With DFT (r2SCAN), we obtain for PbCa4Te5 (I4/mmm) (under an applied pressure of 1 GPa) an average volume per atom of 32 A^3/atom.
Calculations on Ca3LaSn12 (P4/mmm) with DFT (r2SCAN) yield an average volume per atom of 27 A^3/atom.
With DFT (r2SCAN), we obtain for Gd4Si3S12 (R3c) an average volume per atom of 21 A^3/atom. In the lab, Gd4Si3S12 (P21/c) shows a volume of 22.93 Å³/atom (diffraction).
With r2SCAN+U+rVV10, we obtain for Mn(OH)F (R3m) an average volume per atom of 11 A^3/atom.
With DFT (r2SCAN), we obtain for Bi3Ca2 (Immm) an average volume per atom of 32 A^3/atom.
Calculations on Cr5Se8 (C2/m) with DFT (r2SCAN) yield an average volume per atom of 23 A^3/atom.
Calculations on delafossite InAgO2 (R-3m) (biaxially strained by -3% in the (11-20) plane) with hybrid DFT (HSE06) yield an average volume per atom of 14 A^3/atom. In the lab, unstrained InAgO2 (R-3m) shows a volume of 14.63 Å³/atom (diffraction).
Calculations on 3R-NbS2 (R3m) with optB88-vdW yield an average volume per atom of 20 A^3/atom.
Calculations on AlB2-type TiB2 with DFT (LDA) yield an average volume per atom of 8 A^3/atom. As measured, it has a volume of 8.59 Å³/atom (diffraction).
Calculations on TlBr (Cmcm) with r2SCAN+rVV10 yield an average volume per atom of 33 A^3/atom. In the lab, TlBr (Pm-3m) shows a volume of 31.52 Å³/atom (diffraction).
With r2SCAN+rVV10, we obtain for Ge5As2Te8 (P-3m1) an average volume per atom of 27 A^3/atom.
Calculations on HfAuAg2 (I4/mmm) with optB88-vdW yield an average volume per atom of 18 A^3/atom.
Calculations on NpCrYO6 (P-31c) with r2SCAN+U yield an average volume per atom of 13 A^3/atom.
With DFT (r2SCAN), we obtain for ZnPd2Ti (Pmmn) an average volume per atom of 15 A^3/atom.
Calculations on MoV2Ge6 (C222) with MACE-MPA-0 (machine-learned potential) yield an average volume per atom of 15 A^3/atom.
Calculations on Heusler SnCo2Sc (biaxially strained by +3% in the (001) plane) with DFT-PBEsol yield an average volume per atom of 15 A^3/atom. In experiments on unstrained SnCo2Sc (Fm-3m), the volume is 14.81 Å³/atom (diffraction).
Calculations on MoZrGe2Sb2 (P4mm) with BEEF-vdW yield an average volume per atom of 20 A^3/atom.
With DFT (r2SCAN), we obtain for Ni9MgGe2 (P4/mmm) an average volume per atom of 11 A^3/atom.
Calculations on Pt3Co2Fe2 (Cmmm) with DFT (r2SCAN) yield an average volume per atom of 13 A^3/atom.
Calculations on Ga3RhMg4 (Pmm2) with DFT (r2SCAN) yield an average volume per atom of 18 A^3/atom.
With DFT (LDA), we obtain for GaIr3Ti2 (P4/mmm) an average volume per atom of 14 A^3/atom.
With HSE03, we obtain for InAu4Sc (Cmmm) an average volume per atom of 19 A^3/atom.
With DFT (r2SCAN), we obtain for MoWO6 (P4/mmm) an average volume per atom of 14 A^3/atom.
Calculations on DyS2 (P4/nmm) with DFT (r2SCAN) yield an average volume per atom of 20 A^3/atom.
With r2SCAN+rVV10, we obtain for Ba2IrO3 (Immm) an average volume per atom of 17 A^3/atom.
With DFT-PBEsol, we obtain for Ir2Pt2Ni3 (C2/m) an average volume per atom of 13 A^3/atom.
With DFT (r2SCAN), we obtain for LaCo4Zn (P-6m2) an average volume per atom of 15 A^3/atom.
With rVV10, we obtain for Hg2PdK2Cl8 (C2/m) an average volume per atom of 26 A^3/atom.
With BEEF-vdW, we obtain for Ga2Cr2Se5 (P-3m1) an average volume per atom of 24 A^3/atom.
Calculations on TiLu2O5 (Cmcm) with DFT (r2SCAN) yield an average volume per atom of 14 A^3/atom.
Calculations on Y3Al2InN6 (C2/m) with r2SCAN0 yield an average volume per atom of 12 A^3/atom.
With DFT (r2SCAN), we obtain for Zn3Au6Cu (P2_1/m) an average volume per atom of 16 A^3/atom.